Calculated properties

Calculations on WTiCaBa3O9 (P63mc, #186) with r2SCAN yield a mean optical dielectric constant of 4.05.
Calculations on InCd2CuS4 (I-42m, #121) with r2SCAN yield a mean optical dielectric constant of 7.19.
Calculations on Ga4SbAs3 (P-43m, #215) with r2SCAN+rVV10 and r2SCAN yield a mean optical dielectric constant of 12.97.
Calculations on HgCuAgSiS4 (I-4, #82) with r2SCAN yield a mean optical dielectric constant of 8.02.
Calculations on calcium titanium oxide (Cmcm, #63) with r2SCAN yield a mean optical dielectric constant of 5.64. Experimentally, CaTiO3 (Pnma) has an electronic permittivity of 5.7 (single crystal, infrared reflectivity fit).
With r2SCAN+rVV10 and r2SCAN, we obtain for HgMgSe2 (R3m, #160) a mean optical dielectric constant of 7.18.
Calculations on CdHgS2 (P-4m2, #115) with r2SCAN+rVV10 and r2SCAN yield a mean optical dielectric constant of 7.36.
Calculations on hexagonal tungsten disilicide with r2SCAN yield a mean optical dielectric constant of 26.14.
Calculations on ScYSi4CN6 (P63mc, #186) with r2SCAN yield a mean optical dielectric constant of 5.63.
With r2SCAN, we obtain for Al2CaAs2O7 (R32, #155) a mean optical dielectric constant of 3.00, an isotropic average of the static dielectric tensor of 6.9, an average polar phonon energy of 62 meV and an average phonon energy ⟨ħω⟩ of 51 meV.
Calculations on Cu2CdGeSe2S2 (C2) with r2SCAN yield a mean optical dielectric constant of 9.71.